Calculated properties

Calculations on SrGa4O7 in Pmn21 with DFT-r2SCAN yield an EFG V<sub>zz</sub> (Sr) of 3.87 ×10²¹ V/m², a quadrupole asymmetry parameter for strontium of 0.57, a magnitude of C<sub>Q</sub>(Sr) of 28.5 MHz and a highest NQR transition frequency for Sr of 4.62 MHz.
With r2SCAN+rVV10 with HSE06 band edges, we obtain for a Pna2<sub>1</sub> MgSiN<sub>2</sub>(100)/Fm-3m CaS(100) junction a valence band offset E<sub>v</sub>(MgSiN<sub>2</sub>) − E<sub>v</sub>(CaS) of -1.00 eV and a conduction band offset E<sub>c</sub>(MgSiN<sub>2</sub>) − E<sub>c</sub>(CaS) of 1.19 eV.
Calculations on TaFe4In in F-43m with DFT-r2SCAN yield a volume scaling exponent of the magnetic moment of 1.11 and an incompressibility K of 164 GPa.
Calculations on CuF<sub>5</sub>Ge in #71 with DFT-HSE06 yield a calculated smallest direct gap of 1.56 eV, a calculated band gap including spin-orbit coupling of 1.51 eV and a calculated direct band gap with SOC of 1.53 eV.
With r2SCAN + SOC, we obtain for PtS<sub>2</sub> (platinum disulfide) in #166 (remark: The undoped crystal's own electrons and holes change the coefficient by 10 μV/K or more up to 10¹⁹ per cm³ at 900 K, and the second set's often at heavier doping and lower temperature too. Those values, of which some even have their sign reversed, hang on the gap, and on giving electrons and holes the same relaxation time. r2SCAN usually makes a gap too narrow. HSE06 gives these bands a gap of 1.55 eV) an intrinsic Seebeck coefficient along the a axis at 600 K of -404 uV/K, an intrinsic Seebeck coefficient along the a axis at 900 K of -285 uV/K, an intrinsic c-axis thermopower at 600 K of -716 uV/K and an intrinsic c-axis thermopower at 900 K of -503 uV/K.
With DFT-r2SCAN, we obtain for TaGaAl2 in I4/mmm a 450 nm reflectance of 54 %, a 550 nm reflectance of 56 %, a 633 nm reflectance of 54 % and a 650 nm reflectance of 54 %.
With DFT-r2SCAN, we obtain for Ti5Si3 in P63/mcm a bulk modulus of 148 GPa. Experiment gives it a bulk modulus of 140 GPa (single crystal, Hill average of elastic constants measured by resonance).
With HSE06+D3, we obtain for Be<sub>3</sub>Br<sub>2</sub>I<sub>4</sub> in #33 a frequency ω of the mode with the highest IR intensity at the HSE06 level of 423 cm-1, an IR intensity of the strongest mode (HSE06) of 1415 km/mol per formula unit, a volume-normalized sum of all IR mode intensities calculated with HSE06 of 10.70 km/mol per Å³ and a fraction of the total IR intensity in the strongest line (HSE06) of 48 %.